At the HSE06+SOC level, electrons in chalcopyrite CuInS2 (space group I-42d) shows a highest power factor over relaxation time (300 K) of 1.5 ×10¹⁰ W/(m K² s), a highest power factor over relaxation time (600 K) of 4.1 ×10¹⁰ W/(m K² s) and a highest power factor over relaxation time (900 K) of 7.3 ×10¹⁰ W/(m K² s).
According to a Pourbaix diagram (r²SCAN, with tabulated energies of ions and oxides), HfCo₂Si₂ (space group I4/mmm) (pH: 7) has a driving force to decompose in water at pH 7 and 1.23 V of 6.30 eV per atom, a share of its atoms other than O and H that dissolve or leave as gas at pH 7 and 1.23 V of 20 % and a volume of the solids with oxygen that it turns into at pH 7 and 1.23 V, over its own of 1.9.
At the HSE06 level, interstitial O in monoclinic AlNbO4 (space group C2/m) (remark: further charges may be stable) shows a transition level above valence band (+1/0) of 1.09 eV, a transition level below conduction band (+1/0) of 3.58 eV, a transition level above valence band (0/-2) of 2.52 eV and a transition level below conduction band (0/-2) of 2.15 eV.
At the LDA level, Ba₂GeTe₃ (space group P3̄m1) shows a hole mass (harmonic mean over directions) of 1.202 m_e, a shear modulus (Hill average) of 22.14 GPa, a Young's modulus (Hill average) of 56.90 GPa, an elastic constant C11 of 70.50 GPa and an elastic constant C12 of 21.03 GPa.
According to r²SCAN+U, Fe(SO₄)₂ (space group P1) has an energy above hull of 102 meV/atom and a density of 2.82 g/cm³.
At the r²SCAN+rVV10 level, amorphous Si54B23Ca18Al5 oxide (remark: a learned potential made the glass) shows a Cahill-Pohl minimum thermal conductivity at 300 K of 1.0 W/(m K), a Cahill-Pohl minimum thermal conductivity at high temperature of 1.2 W/(m K), a longitudinal speed of sound of 5.77 km/s and a transverse speed of sound of 3.20 km/s.
At the r2SCAN level, TiSn₂ (space group Fddd) shows a phonon-limited resistivity at 300 K along the best direction in r2SCAN of 56.96 μΩ cm, a ratio of the highest to the lowest resistivity by direction in r2SCAN of 2.13, a phonon-limited resistivity at 77 K by Ziman's formula in r2SCAN of 13.92 μΩ cm, a rise of the phonon-limited resistivity with temperature at 300 K in r2SCAN of 0.351 % per K, a Drude lifetime of the electrons at 300 K in r2SCAN of 6.0 fs and a plasma energy in r2SCAN of 3.40 eV.
According to r2SCAN, Y2Rh4SnGe3 (space group P-4m2) has an interband ε2 (0.5 eV) of 45, an interband ε2 (0.75 eV) of 45, an interband ε2 (1 eV) of 44, an interband ε2 (1.25 eV) of 27, an interband ε2 (1.5 eV) of 19 and an interband ε2 (2 eV) of 16.
At the r2SCAN level, Hf3Ru2 (space group P4/mmm) shows an absorption of a small sphere in water (400 to 700 nm) of 12 μm²/μm³ and an absorption of a small sphere in water (700 to 1350 nm) of 5.0 μm²/μm³.
At the r2SCAN level, Mg₄In₃Sn (space group Pmma) shows a permittivity at 633 nm (ε1) of -27 and a permittivity at 633 nm (ε2) of 21.
At the DD-RSH-CAM level, a substitutional N impurity at the O site in Sr₂ZnPdO₅ (space group Cmc2₁) (position 4a, x/a = 0, y/b = 0.27, z/c = 0.03) shows a transition level above valence band (0/-1) of 2.31 eV and a transition level below conduction band (0/-1) of 0.63 eV.
At the HSE06 level, a substitutional C impurity at the O site neighboring a substitutional S impurity at the O site in monoclinic hafnium oxide (remark: C_O–S_O(+4) may not be converged; a level of C_O–S_O may be missing) shows a metastable transition level above valence band (+5/+4) of 1.63 eV, a metastable transition level below conduction band (+5/+4) of 4.06 eV, a metastable transition level above valence band (+4/+3) of 2.86 eV and a metastable transition level below conduction band (+4/+3) of 2.83 eV.